r2SCAN predicts that NiFe2Se4 (C2/m, no. 12) has a rigidity modulus of 29.2 GPa, an E-modulus of 73.8 GPa, a Poisson's ratio (μ) of 0.26, a mass density of 6.32 g/cm³, a bulk modulus −V(∂P/∂V) of 49.2 GPa and a universal anisotropy index A^U of 0.50. r2SCAN+rVV10 predicts that CsSb2S4 (P-1) has a rigidity modulus of 12.6 GPa, an E-modulus of 31.8 GPa, a Poisson's ratio (μ) of 0.26, a mass density of 4.25 g/cm³, a bulk modulus −V(∂P/∂V) of 19.4 GPa and a universal anisotropy index A^U of 2.3. r2SCAN+rVV10 predicts that Cu2CrS4 (I-42m) has a rigidity modulus of 21.9 GPa, an E-modulus of 54.4 GPa, a Poisson's ratio (μ) of 0.24, a mass density of 3.77 g/cm³, a bulk modulus −V(∂P/∂V) of 28.3 GPa and a universal anisotropy index A^U of 2.3. r2SCAN gives Zr4BN3 (Pm-3m) a rigidity modulus of 159 GPa and an E-modulus of 390 GPa. When As2Te3 (R-3m) is measured, the bulk modulus is 37 GPa (295 K, synchrotron powder XRD in a diamond anvil cell). When As2Te3 (monoclinic, C2/m) is measured, the density is 6.25 g/cm³. r2SCAN+rVV10 predicts that rhombohedral As2Te3 has a rigidity modulus of 22.5 GPa, an E-modulus of 55.3 GPa, a Poisson's ratio (μ) of 0.23, a mass density of 6.24 g/cm³, a bulk modulus −V(∂P/∂V) of 28.7 GPa and a universal anisotropy index A^U of 2.2. r2SCAN gives Sr6Ge2N (P21/c, no. 14) a rigidity modulus of 18.5 GPa, an E-modulus of 44.9 GPa, a Poisson's ratio (μ) of 0.21, a mass density of 3.91 g/cm³, a bulk modulus −V(∂P/∂V) of 25.3 GPa and a universal anisotropy index A^U of 0.55. r2SCAN gives Sc2NbNi9 (P4/mmm, no. 123) a rigidity modulus of 89.1 GPa, an E-modulus of 230 GPa, a Poisson's ratio (μ) of 0.29, a mass density of 8.04 g/cm³, a bulk modulus −V(∂P/∂V) of 181 GPa and a universal anisotropy index A^U of 0.42. r2SCAN gives ordered TiIn0.2Al0.8 (P4/mmm, no. 123) a rigidity modulus of 71.0 GPa, an E-modulus of 177 GPa, a Poisson's ratio (μ) of 0.25, a mass density of 4.61 g/cm³, a bulk modulus −V(∂P/∂V) of 118 GPa and a universal anisotropy index A^U of 0.91.